DFT results

Calculations on YLaNi4Ga2 in P-6m2, #187 with PBEsol+DMFT yield a γ of 15.344 mJ/(mol K²).
Calculations on VMo2 in I4/mmm, #139 with PBEsol+DMFT yield a γ of 4.215 mJ/(mol K²).
Calculations on ordered Ta0.5Nb0.5SiC2 in P3m1, #156 (under biaxial strain of -3% in the (10-10) plane) with PBEsol+DMFT yield a γ of 3.452 mJ/(mol K²).
Calculations on Y2Ru3Pt in R-3m, #166 with PBEsol+DMFT yield a γ of 10.416 mJ/(mol K²).
Calculations on VN in I4/mmm (on the lattice of FeN) with PBEsol+DMFT yield a γ of 5.054 mJ/(mol K²). When unstrained VN (B1, Fm-3m) is measured, the Sommerfeld coefficient is 8.6 mJ/(mol K²) (low-temperature specific heat).
Calculations on WRh2Co in Ama2, #40 with PBEsol+DMFT yield a γ of 12.420 mJ/(mol K²).
With PBEsol+DMFT, we obtain for VZn3 in Pm-3m, #221 a γ of 7.224 mJ/(mol K²).
With PBEsol+DMFT, we obtain for Ni2AgAuSe8 in C2/m, #12 a γ of 16.84 mJ/(mol K²).
With PBEsol+DMFT, we obtain for B2 FeSi (P = 12 GPa) a γ of 2.032 mJ/(mol K²). Measurements on FeSi (cubic, P213) find a Sommerfeld coefficient of 5.1 mJ/(mol K²) (linear term below 0.1 K, from defect-induced carriers).
With PBEsol+DMFT, we obtain for Co2PdNi4 in R3m, #160 a γ of 118.16 mJ/(mol K²).
With PBEsol+DMFT, we obtain for TiHfNiAu in P4mm, #99 a γ of 6.784 mJ/(mol K²).
Calculations on VRh in P4/mmm with PBEsol+DMFT yield a γ of 7.232 mJ/(mol K²).
Calculations on BaPbRhGe2 in Fmm2 with PBEsol+DMFT yield a γ of 4.305 mJ/(mol K²).
With PBEsol+DMFT, we obtain for ZrIrCo4 in F-43m, #216 (uniaxially strained by +1.5% along [001], zero transverse strain) a γ of 97.26 mJ/(mol K²).
Calculations on BiTiO3 in P63/mmc, #194 with PBEsol+DMFT yield a γ of 15.640 mJ/(mol K²).
With PBEsol+DMFT, we obtain for CoAgNi6 in P2/m, #10 a γ of 227.60 mJ/(mol K²).
With PBEsol+DMFT, we obtain for Y2Co5P2 in P4/mmm, #123 (under biaxial strain of -3% in the (001) plane) a γ of 17.631 mJ/(mol K²).
With PBEsol+DMFT, we obtain for a (11-20) film of TiAgIn (about 9 Å thick, with Hg for the outermost Ag) a γ of 9.864 mJ/(mol K²).
Calculations on A15 V3Ge in Pm-3n, #223 (sheared by +3.6% between the [001] and [110] axes) with PBEsol+DMFT yield a γ of 22.996 mJ/(mol K²). Experimentally, V3Ge (Pm-3n) has a Sommerfeld coefficient of 32.32 mJ/(mol K²) (by relaxation calorimetry, on a polycrystal).
With PBEsol+DMFT, we obtain for NbNi2 in C2/m, #12 a γ of 6.183 mJ/(mol K²).
Calculations on the (11-20) facet of NiAgCu2 in R-3m, #166 (film thickness 3.9 Å) with PBEsol+DMFT yield a γ of 12.128 mJ/(mol K²).
Calculations on Fe2ScO in I41/amd (on the lattice of Fe2InO) with PBEsol+DMFT yield a γ of 77.20 mJ/(mol K²).
With PBEsol+DMFT, we obtain for Sc2RuNi in P4/mmm, #123 a γ of 3.592 mJ/(mol K²).
With PBEsol+DMFT, we obtain for MoCoGe in Pnma a γ of 7.020 mJ/(mol K²).